DFT results

Formula & Symmetry & Case & Theory & Remark & Result & measured \\
\hline
HfSiC2 & P-4m2 & +2% biaxial strain in the (001) plane, other dimensions held & GGA-PBE & - & energy relative to the unstrained cell 10.73 meV/atom; mean in-plane stress, positive in tension 6.791 GPa & - \\
rhombohedral USrO4 & - & - & r²SCAN & - & density 7.86 g/cm³; cohesive energy 6.55 eV/atom & - \\
Ni2BO6N & R32 & - & r2SCAN+U & - & theoretical least direct gap 2.24 eV & - \\
ordered Hf0.25Zr0.75O2 & Amm2 & neutral V_O defect (site 3 of 6), 24-atom cell, from the pure elements & GGA-PBE & doubtful: it includes the strain energy of another functional's geometry & formation energy 6.04 eV & - \\
yttrium aluminum nitride YAlN2 & P3m1 & -3% biaxial strain in the (0001) plane & r²SCAN & - & theoretical band gap 2.15 eV & - \\
O3-CoNaO2 & - & - & MACE-MPA-0+D3(BJ) (machine-learned potential) & - & lowest optical phonon at the zone centre (negative if imaginary) 175.3 cm⁻¹ & - \\
sodium lithium phosphide NaLi2P & Fm-3m & - & HSE06@PBE & - & theoretical band gap 2.14 eV & - \\
Hf2Sb3Te & Cm & - & r2SCAN+rVV10 & - & volume 24.6 Å³ per atom & - \\
thallium copper zirconium telluride TlCuZrTe3 & Cmcm & - & r2SCAN+rVV10 & - & density 7.36 g/cm³; energy above competing phases -12 meV/atom; cohesive energy 4.01 eV/atom & - \\
K5Sb2Br & I4/mcm & - & r2SCAN+rVV10 & - & net magnetic moment 0.00 μB per atom & - \\
potassium silver phosphide KAg2P & I4/mmm & - & r²SCAN & - & electronic permittivity 9.01 & - \\
TaNbP8 & C2 & - & a learned potential, quasi-harmonic to first order, on a structure that the potential relaxed and DFT didn't & - & mean linear thermal expansion at 300 K by a learned potential 5.2 10⁻⁶/K; mean linear thermal expansion from 300 to 1000 K by a learned potential 6.1 10⁻⁶/K; mean Grüneisen parameter at 300 K by a learned potential 1.01; thermal pressure coefficient at 300 K by a learned potential 2.04 MPa/K & - \\
L12 Pd3Ti & Pm-3m & - & GGA-PBE & - & lowest optical phonon at the zone centre (negative if imaginary) 133.6 cm⁻¹ & - \\
Li5V3O8 & C2/c & - & r2SCAN+U & - & volume 8.6 Å³ per atom & - \\
Sr3Ca & Pm-3m & - & PBEsol with the coupling to phonons & - & Sommerfeld coefficient γ 18.51 mJ/(mol K²) & - \\
strontium nickel oxide Sr8Ni8O23 & P63/mmc & - & r2SCAN+U & - & density 5.37 g/cm³; energy above competing phases 70 meV/atom & - \\
cadmium telluride CdTe & - & +1.2% biaxial strain in the (001) plane & PBE+D3(BJ)+SOC & - & mean electron effective mass 0.04 electron masses & unstrained CdTe (F-43m): electron mass 0.098 m_e \\
Zr3PbSi4O16 & Cm & (010) surface & r2SCAN+rVV10 & - & surface semilocal ionisation energy 8.15 eV; surface semilocal electron affinity 5.68 eV & - \\
spinel Sc2ZnSe4 & - & - & r2SCAN+rVV10 & - & density 4.76 g/cm³; energy above competing phases 14 meV/atom; cohesive energy 4.62 eV/atom & - \\
CsCl-type RuSi & Pm-3m & - & PET-OMAD-S (machine-learned potential) & - & bulk modulus 250 GPa & - \\
zinc oxide ZnO & - & -2% uniaxial strain along [0001] & Tersoff (force field) & - & energy relative to the unstrained cell 2.184 meV/atom; uniaxial stress, positive in tension -2.953 GPa & - \\
BiSb3Se3Te3 & Cm & neutral Se_i defect, 30-atom cell & PBE0 & - & theoretical widest gap near the Fermi level 0.795 eV; theoretical gap between filled and empty levels 0.795 eV & - \\
Rb2Sb4S7 & P21/c & - & r2SCAN+rVV10 & - & volume 28.1 Å³ per atom & volume 28.39 Å³/atom (diffraction) \\
C15 Ir2Sr & - & -1.5% biaxial strain in the (001) plane & rVV10 & - & density of states within about 0.2 eV of the Fermi level 0.987 states/eV per atom & - \\
CsGeF3 & R3m & - & r2SCAN+rVV10 & - & highest vibration at Γ, without the longitudinal shift 477 cm⁻¹; strongest Raman line between 120 and 400 cm⁻¹ 279 cm⁻¹; scattering efficiency of the strongest Raman line between 120 and 400 cm⁻¹ 14.7 10⁻⁹ per cm and steradian; scattering efficiency of all the Raman lines between 120 and 400 cm⁻¹, longitudinal ones aside 20.3 10⁻⁹ per cm and steradian; share of the strongest Raman line between 120 and 400 cm⁻¹ in the spectrum's area 10 % & - \\
calcium gallium nitride CaGaN & P4/nmm & - & optB86b-vdW & - & net magnetic moment 0.00 μB per atom & - \\
UCo3 & Pm-3m & - & r²SCAN & - & shear modulus 89 GPa; Young's modulus 230 GPa & - \\
SbSeBr & Pnma & - & HSE & - & theoretical least direct gap 2.15 eV & - \\
NH4SnI5 & P-42m & - & r²SCAN & - & volume 38.0 Å³ per atom & - \\
Li3Au & Fm-3m & - & GGA-PBEsol & - & density 6.038 g/cm³; mean distance to the nearest neighbour 2.689 Å; lattice constant a 6.211 Å; mean distance from the Au site to its 8 nearest neighbours 2.689 Å & a = 6.302 Å (Fe3Al type (D0_3)) \\
NiSrGeH & P4/nmm & - & r²SCAN & - & density 5.19 g/cm³; energy above competing phases 8 meV/atom; cohesive energy 3.73 eV/atom; states at Fermi level 0.30 per eV per atom & - \\
potassium lithium telluride KLiTe & P4/nmm & at 2 GPa & mBJ+SOC & doubtful & mean electron effective mass 0.74 electron masses & - \\